Computed values

## NiPd (No. 129), u: 4.0, double counting: fixed, kelvin: 600
PBEsol+DMFT at 600 K with U = 4 eV and a fixed double counting results
magnetic-ion contribution to the states at the poorer edge of the DMFT gap (0 if there is no gap or a wide band sets it): 0.0 %

## hcp Re, 10 GPa
rev-vdW-DF2 results
mean atomic volume: 14.4 A^3/atom
measured: Re (P63/mmc) at ambient pressure: volume = 14.71 Å³/atom (diffraction)

## Ag3AuO2 (No. 12)
r²SCAN+rVV10 results
mass density: 8.92 g/cc
energy relative to competing phases: 53 meV/atom
E_coh per atom: 3.30 eV/atom

## K4Pd3AuPb4 (C222)
GGA-PBE results
remark: doubtful: it includes the strain energy of another functional's geometry
heat of formation: -0.20 eV/atom

## SrHgSi (No. 194)
r²SCAN, from the Fermi surface results
mean free-carrier plasma frequency ωpl: 1.79 eV

## NiAgIr2 (P4/mmm), on the lattice of NiAgCu2
GGA-PBEsol results
basal-plane ρλ: 4.554 10⁻¹⁶ Ω m²
ρ0λ along c: 5.074 10⁻¹⁶ Ω m²

## antiperovskite Sr3PbO
LAK results
mean atomic volume: 28.7 A^3/atom
measured: volume = 27.32 Å³/atom (diffraction)

## MgS2O7 (No. 5)
PBEsol, harmonic results
minimum PBEsol ω_opt at Γ (< 0 if imaginary): 97 1/cm
highest Γ-point phonon frequency without LO-TO splitting (PBEsol): 1300 1/cm
PBEsol frequency of the softest cell-doubling mode (negative values denote imaginary modes): 29 1/cm
GGA-PBEsol frequency of the leading phonon instability (negative, 0 if absent): 0 1/cm
upper edge of the PBEsol phonon spectrum: 1371 1/cm
⟨ωph⟩ from PBEsol: 521 1/cm

## K2BeGeSe4 (No. 121)
a fit to the RPA's screening (on r²SCAN's bands) results
inverse screening length μ: 1.22 Å⁻¹

## Ag2HgI4 (No. 121)
r²SCAN+rVV10 results
mean atomic volume: 36.5 A^3/atom
measured: Ag2HgI4 (I-4): volume = 36.01 Å³/atom (diffraction)

## KIn5S8 (C2/m)
r²SCAN results
heat of formation: -0.88 eV/atom

## ZnO (P63mc)
GGA-PBEsol results
calculated smallest direct gap: 0.600 eV
measured: ZnO (wurtzite, P63mc): band gap = 3.4 eV (300 K)

## Rb3Tl5 (C2/c)
r²SCAN+rVV10 results
calculated electronic band gap: 0.00 eV

## Cr2SiO4 (No. 70), double counting: following, kelvin: 600
PBEsol+DMFT at 600 K results
magnetic-ion contribution to the states at the poorer edge of the DMFT gap (0 if there is no gap or a wide band sets it): 82 %

## Sb8Se6Te3S3, atomically thin sheet
GGA-PBE results
remark: doubtful: it includes the strain energy of another functional's geometry
alloy formation energy referenced to the corresponding Sb4Se3Te3 and Sb4Se3S3 sheets: 7.958 meV/atom

## Mn2MoF7 (No. 2)
r²SCAN+U results
mass density: 4.23 g/cc
energy relative to competing phases: 67 meV/atom